Computed values

[r2SCAN+rVV10] Sn (110) [I4₁/amd] deposited on LaSb (100) [Fm-3m]: work of separation per unit area = 0.887 J/m2, minimum atom–atom distance between film and substrate = 2.96 Å, contact potential difference Φ(Sn) − Φ(LaSb) = 0.659 eV
[r2SCAN] Ca₂Zn₂Ga₃ in C2/m: bare plasma frequency ωpl = 4.66 eV, rms band velocity at the Fermi level = 6.32 ×10⁵ m/s, ρλ = 15.4 ×10⁻¹⁶ Ω m², lowest free-carrier plasma energy = 4.15 eV, highest plasma frequency ωp in any direction = 5.13 eV, electrical resistivity times electron mean free path (ρ·λ) for transport along the best axis = 12.5 ×10⁻¹⁶ Ω m²
[r2SCAN] La₆MgRu₂ in C2/m: 46 component of the elastic stiffness tensor in Voigt notation = -4.1 GPa
[r2SCAN+rVV10] tetradymite-type Sb₂Te₂Se in R-3m: rms atomic displacement of antimony per Cartesian direction at 298 K = 0.126 Å, rms atomic displacement of tellurium per Cartesian direction at 298 K = 0.115 Å, rms atomic displacement of selenium per Cartesian direction at 298 K = 0.108 Å
[r2SCAN] Rb2PaF6 in P42/mnm: convex hull distance ΔE_hull = 51 meV atom⁻¹, cohesive energy (E_coh) = 5.12 eV per atom, crystal density = 3.98 g/cm³, formation energy with SOC = -3.654 eV per atom
[r2SCAN+rVV10] Sr₆Te₃Se₂S in C2/m: calculated minimum vertical gap between the valence and conduction bands = 2.24 eV, calculated Eg^SOC = 1.84 eV
[HSE06] MgLaCu₂ in P6₃/mmc: D(E) averaged from about 0.4 eV below to about 0.4 eV above EF = 0.593 states/eV per atom
[r2SCAN+rVV10 shifted to the HSE06 gap] Zn₂In₂S₅ in P6₃mc: long-wavelength refractive index = 2.63, optical dielectric constant = 6.89, refractive index n (λ = 589 nm) = 2.87, long-wavelength refractive-index anisotropy = 0.193, birefringence (λ = 589 nm) = 0.264, lowest photon energy with direct absorption coefficient α_dir ≥ 1 μm⁻¹ = 0.95 eV
[r2SCAN] IrIn₂ in Fm-3m: single-crystal elastic constant C44 = 36.42 GPa, Poisson's ratio νH in the Hill approximation = 0.367, vL (polycrystal) = 3.930 km s⁻¹, vt (polycrystal) = 1.804 km s⁻¹, Debye temperature (elastic) = 217.9 K
[SCAN+rVV10] La2AsO2 in I4/mmm: cell volume per atom = 21 Å3/atom
[r2SCAN] Nb₂Mn₂FeAl in Cmcm (remark: doubtful: it includes the strain energy of another functional's geometry): formation energy = -0.1 eV per atom
[r2SCAN] HfAgAu₄ in C2/m: bulk modulus K = 140 GPa
[LDA (VWN)] Ir₃Mg in Cmmm, on the lattice of Ir3Zn: D(E) averaged from about 0.2 eV below to about 0.2 eV above EF = 0.753 states/eV per atom, mean magnitude of the group velocity on the Fermi surface = 5.107 10⁵ m/s
[PBEsol] ZnPbBi2 in I-42d: single-crystal elastic constant C33 = 49.80 GPa, single-crystal elastic constant C44 = 16.71 GPa, Poisson's ratio νH in the Hill approximation = 0.351, vL (polycrystal) = 2.582 km s⁻¹, vt (polycrystal) = 1.237 km s⁻¹, Debye temperature (elastic) = 126.1 K
[HSE06] Tl₂MnInO₆ in P1: calculated bandgap = 0.8 eV
[r2SCAN] SrHfGeO5 in C2/c, at 300 K: median heat-carrier MFP = 6.3 nm, median group velocity of heat-carrying phonons = 2.3 km s⁻¹, median relaxation time of heat-carrying phonons = 2.8 ps
[r2SCAN] La3BeScS7 in P63, at 600 K: lattice thermal conductivity along the a axis = 1.0 W/(m·K), κL along b = 1.0 W/(m·K), c-axis lattice thermal conductivity = 1.7 W/(m·K)
[M06-2X] HfSn₃S₇Se in R3m, -0.8% biaxial strain in the (0001) plane: calculated bandgap = 4.0 eV
[HSE06] C₁₀H₁₃NOS in P-1: calculated minimum vertical gap between the valence and conduction bands = 4.02 eV, calculated Eg^SOC = 3.94 eV
[HSE06] MgZn₃Se₃Te in P3m1, +1% biaxial strain in the (11-20) plane (remark: without LO-TO splitting): highest phonon wavenumber at q = 0 (without LO–TO splitting) = 298 cm-1
[r2SCAN] ordered Hf₀.₅Zr₁.₅C in P4₃32: cell volume per atom = 17 Å3/atom
[r2SCAN] Sc₃Ni₂Rh in P4/mmm: G = 53.9 GPa, modulus of elasticity = 142 GPa, Poisson coefficient = 0.31, crystal density = 6.17 g/cm³, B = 127 GPa, AU = 0.02
[r2SCAN+U] NiIn₂SnO₆ in R3: cell volume per atom = 12 Å3/atom
[PBEsol] In₂Al₅As₄P₃ in R3m, -0.5% biaxial strain in the (0001) plane: cell volume per atom = 23 Å3/atom
[vdW-DF-cx] Bi2Hg3S2Cl8 in C2/m: cell volume per atom = 26 Å3/atom; vs experiment: volume 26.40 Å³/atom (293 K, diffraction)
[vdW-DF3-opt2] 2H-zinc sulphide, +6.75% shear strain between [1-100] and [0001] (remark: without LO-TO splitting): highest phonon wavenumber at q = 0 (without LO–TO splitting) = 332 cm-1; vs experiment: unstrained ZnS (F-43m): highest zone-centre phonon 277 cm⁻¹ (Raman scattering at room temperature)
[HLE16] BaGe₂O₃ in Imma: conduction-band effective mass = 0.53 m_e
[r2SCAN+rVV10] a-Se₀.₄₅Te₀.₄Ge₀.₁₅ (remark: a learned potential made the glass; this method failed its lab check; its conductivities tend to be low): AF thermal conductivity at 300 K = 0.128 W/(m·K), coefficient of thermal diffusivity at 300 K = 0.106 mm²/s
[r2SCAN+U+rVV10 shifted to the HSE06 gap] NaSn₂VBr₈ in P2/m: index of refraction at 5° to the a-axis for a wavelength of 589 nm = 2.30, refractive index at 589 nm for light polarized along b = 2.28, refractive index at 589 nm nearly normal to the ab plane = 2.47
[optB88-vdW] Sr₃Au₂Sn₃Pb in P-1, P1 order with 0% unlike pairs (remark: doubtful: it includes the strain energy of another functional's geometry): energy relative to the Cm ordering with 33% unlike pairs = -0.347 meV atom⁻¹
[r2SCAN+SOC] NbTa₄PtAl₂ in Pm: formation energy = -0.4 eV per atom
[r2SCAN] BaZnOSe in P63mc: cell volume per atom = 23 Å3/atom